{"compound": "WNbCa2O6", "space_group": "No. 14", "method": "r2SCAN", "volume [Å³ per atom]": 12.1}
{"compound": "bcc metallic lithium", "method": "PBE", "volume [Å³ per atom]": 20.2, "lab value": "volume 21.05 Å³/atom (20 K, diffraction)"}
{"compound": "trilithium nitride (Li3N)", "space_group": "No. 225", "method": "HSE06", "volume [Å³ per atom]": 7.5, "lab value": "Li3N (P6/mmm): volume 11.36 Å³/atom (diffraction)"}
{"compound": "Mo2NbW", "space_group": "No. 10", "method": "PBE", "volume [Å³ per atom]": 16.4}
{"compound": "HgSrSeS", "space_group": "No. 8", "method": "r²SCANh", "volume [Å³ per atom]": 31.0}
{"compound": "lutecium (Lu)", "space_group": "No. 194", "method": "PBE", "volume [Å³ per atom]": 29.1, "lab value": "volume 29.50 Å³/atom (diffraction)"}
{"compound": "PbCs2SF2", "space_group": "No. 31", "method": "r2SCAN", "volume [Å³ per atom]": 27.5}
{"compound": "Pr5Si3O9N3", "space_group": "P63/m", "method": "r2SCAN", "volume [Å³ per atom]": 15.1}
{"compound": "Sn4Co4Pa3Th", "space_group": "No. 121", "method": "PBEsol", "volume [Å³ per atom]": 21.2}
{"compound": "CrCs4S5", "space_group": "No. 9", "method": "PBE", "volume [Å³ per atom]": 41.3}
{"compound": "Rb2Pb2O3", "space_group": "I213", "method": "r²SCAN+rVV10", "volume [Å³ per atom]": 23.2}
{"compound": "CaO2", "space_group": "Pa-3", "method": "r2SCAN", "volume [Å³ per atom]": 13.2}